Calculated properties

monoclinic BiSI [P2_1/m] by r2SCAN+rVV10 => formation energy -0.47 eV/atom; vs observed: BiSI (Pnma): formation enthalpy = -120 kJ/mol (at 298 K, by electromotive force measurements)
orthorhombic BaAg2MoS4 [I222] by HSE06 (remark: not the ground state) => lowest optical phonon at the zone centre (negative if imaginary) 15.75 cm⁻¹
cubic Th3Ni3Sn4 [I-43d] by r²SCAN => shear modulus 35 GPa, Young's modulus 93 GPa
CaAlYZn [P4mm] by LDA => density of states within about 0.2 eV of the Fermi level 0.612 states/eV per atom, mean Fermi velocity 3.572 10⁵ m/s
orthorhombic CoCu2In3(041) surface [Cmmm] by r²SCAN => work function 4.32 eV
monoclinic Ca2HfSnN4 [P2/m], T/K = 300 by r²SCAN => frequency below which heat is carried (50%) 86 cm-1, frequency below which heat is carried (90%) 269 cm-1
trigonal DyTmCu2O4 [P-3m1] by HSE06 (remark: 4f levels left out) => calculated least direct gap 4.07 eV
GdTa3O9 [C2/m] by r²SCAN => elastic constant (C46) -12.1 GPa
wurtzite GaN [P6_3mc], In_Ga-P_N pair by r²SCAN => binding energy (positive if they attract) (In_Ga(0) + P_N(+1) → In_Ga–P_N(+1)) -0.23 eV, binding energy (positive if they attract) (In_Ga(0) + P_N(0) → In_Ga–P_N(0)) -0.25 eV
tetragonal NiRh4Al5 [P4/mmm] by r²SCAN => plasma frequency 4.68 eV, rms Fermi velocity 5.86 ×10⁵ m/s, resistivity times mean free path 16.1 ×10⁻¹⁶ Ω m², lowest plasma frequency 4.00 eV, highest plasma frequency 4.99 eV, resistivity times mean free path along best axis 14.4 ×10⁻¹⁶ Ω m²
tetragonal Mg2Ag2Sn [P4/mbm] by r²SCAN => elastic constant (C11) 73.2 GPa, elastic constant (C12) 60.8 GPa, elastic constant (C13) 58.6 GPa, elastic constant (C33) 71.3 GPa, elastic constant (C44) 31.9 GPa, elastic constant (C66) 18.8 GPa
tetragonal MgCdHg2Te4 [I-42m] by PBEsol => elastic constant C33 50.08 GPa, elastic constant C44 18.51 GPa, Poisson's ratio (Hill average) 0.352, longitudinal speed of sound in a polycrystal 3.014 km/s, transverse speed of sound in a polycrystal 1.442 km/s, elastic Debye temperature 148.7 K
triclinic Y4NiCr3O12 [P-1] by r2SCAN+U shifted to the HSE06 gap => refractive index at 589 nm (at 36° from c) 2.00, refractive index at 589 nm (at 49° from a) 2.11, refractive index at 589 nm (at 32° from b) 2.39
monoclinic CaCoZn [Cm] by r²SCAN => net magnetic moment 0.45 μB/atom
tetragonal MnFe2Co3 [P4/mmm] by r²SCAN => shear modulus 126 GPa, Young's modulus 315 GPa
orthorhombic KInBr4 [Pnna], point defect H_i by HSE06 => transition level above valence band (+1/-1) 2.77 eV, transition level below conduction band (+1/-1) 1.33 eV
wolframite-type InVO4 [P2/c] by r²SCAN => mean Bader basin volume (In) 11.4 Å³, mean Bader basin volume (V) 6.3 Å³, mean Bader basin volume (O) 12.1 Å³
glassy In11Se89 by r²SCAN (remark: a learned potential made the glass) => static dielectric constant 11.3
Y10IrSb5 [Pmc21] by r2SCAN+rVV10 => net magnetic moment 0.14 μB/atom
Ni3Cu [Pm-3m], (110) surface by r²SCAN => work function 4.54 eV
Ba6IrP2Br3 [C2/m], at 300 K by r2SCAN+rVV10 => lattice thermal conductivity 1.4 W/(m K), isotopically pure lattice thermal conductivity 1.4 W/(m K), lattice thermal conductivity in 100 nm grains 1.1 W/(m K), lattice thermal diffusivity 1.2 mm²/s, isochoric heat capacity 1.13 MJ/(m³ K), heat capacity weighted anharmonic linewidth percent of frequency 1.7
Ca2CuO2F2 [I4/mmm] by r²SCAN => energy above hull 13 meV/atom, cohesive energy 5.17 eV/atom, density 4.09 g/cm³
tetragonal LaCuAs2 [P4/nmm] by r²SCAN => volume 20.9 Å³/atom
monoclinic Ca5Cu6O12 [P2/c] by r²SCAN => energy above hull 14 meV/atom, cohesive energy 4.79 eV/atom, density 4.58 g/cm³
rhombohedral Y8PSe4S3 [R-3m] by r²SCAN => electrons per atom (filled shells, Y 4d) 2.2, electrons per atom (filled shells, P 3p) 3.9, band centre from the Fermi level (filled shells, P 3p) -3.72 eV, electrons per atom (filled shells, Se 4p) 4.7, band centre from the Fermi level (filled shells, Se 4p) -4.85 eV, electrons per atom (filled shells, S 3p) 4.6
orthorhombic Bi(SeO3)Cl [P2_12_12_1] by r²SCAN => mean Bader charge (Bi) 2.00 e, mean Bader charge (Se) 2.09 e, mean Bader charge (Cl) -0.64 e, mean Bader charge (O) -1.15 e
NbRhSn half-Heusler(311) surface by r²SCAN (remark: may be polar) => surface energy 2.10 J/m2
Sm2Bi2Ti3O12 [I4/mmm] by r²SCAN (remark: has imaginary modes) => electronic permittivity 5.82, refractive index 2.41, birefringence 0.077, reflectance below the gap 0.171, electronic polarisability 34.6 Å³ per formula unit, highest polar longitudinal frequency 839 cm-1
1T-NbTe2 by vdW-DF3-opt2 => volume 26.3 Å³/atom; vs observed: NbTe2 (C2/m): volume = 26.20 Å³/atom (diffraction)
tetragonal TiTa(001) surface [P4/nmm], 12.9 Å thick film by HSE06 => density of states within about 0.2 eV of the Fermi level 1.224 states/eV per atom
CaRh2GaSi [I4mm] by r²SCAN => shear modulus 58.8 GPa, Young's modulus 150 GPa, Poisson ratio 0.28, density 6.57 g/cm³, hydrostatic bulk modulus 112 GPa, universal anisotropy index 0.33
monoclinic NH4WCl6 [C2/c] by r2SCAN+U+rVV10 => hole mass (along a) 4.5 m_e, hole mass (along b) 6.4 m_e, hole mass (normal to the ab plane) 50 m_e